Simulation summary

* cubic MoSI (space group F$\bar{4}$3m, No. 216): r2SCAN D$_{calc}$ 5.90 g/cm3, energy above the lowest-energy combination of other phases -3 meV/atom, atomization energy per atom 4.01 eV per atom
* monoclinic CaTi$_2$Se$_5$ (space group C2, No. 5): r2SCAN+rVV10 (remark: doubtful: it includes the strain energy of another functional's geometry) formation energy per atom -1.33 eV per atom
* trigonal BiInWSe$_5$ (space group P$\bar{3}$, No. 147): r2SCAN+rVV10 volume 25.5 A^3/atom
* rhombohedral PdF$_3$ (space group R$\bar{3}$c, No. 167): r2SCAN mean Pd Bader volume 12.0 Å^3, mean F Bader volume 13.2 Å^3
* tetragonal CuAlBr$_4$ (space group P$\bar{4}$2c, No. 112), Br interstitial: r2SCAN+rVV10 with HSE06 band edges zero-phonon line for electron capture in charge state 0 2.23 eV, Franck–Condon relaxation energy on electron trapping by the 0 charge state 0.42 eV, mean phonon energy ħω for electron capture at q = 0 25 meV, classical electron capture barrier ΔE$_b$ (initial charge 0) 1.97 eV, peak photon energy emitted if electron capture by the 0 charge state is radiative 1.82 eV, emission linewidth at 300 K for electron capture by the 0 charge state 0.36 eV
* orthorhombic TaGa$_3$ (space group Imm2, No. 44): r2SCAN N(E$_F$) including spin-orbit coupling 0.41 per eV per atom
* Cu$_2$SnTe$_3$(010) contact on AlInP$_2$(001) [zincblende (100)]: r2SCAN+rVV10 with HSE06 band edges (remark: this method failed a lab check: a barrier's change between two metals on one substrate) n-type Schottky barrier height 1.60 eV, p-type Schottky barrier height 0.586 eV
* orthorhombic KNb$_5$O$_{13}$ (space group Pbcm, No. 57): r2SCAN hole effective mass along [100] 1.4 m₀, hole effective mass along [010] 3.9 m₀
* trigonal CaMg$_2$N$_2$ (space group P$\bar{3}$m1, No. 164), neutral Mg vacancy, Mg-rich limit: r2SCAN formation enthalpy 4.28 eV
* Pd3B (space group Imm2): r2SCAN volume 13.1 A^3/atom [observed: Pd3B (Pnma): volume 12.49 Å³/atom (diffraction)]
* monoclinic Na$_5$Hf$_2$F$_{13}$ (space group C2/m, No. 12): r2SCAN (remark: without LO-TO splitting) ω$_{max}$(Γ) 586 cm-1
* TlCuMnS2 (space group I-4m2): r2SCAN D$_{calc}$ 6.24 g/cm3, energy above the lowest-energy combination of other phases -13 meV/atom, atomization energy per atom 3.70 eV per atom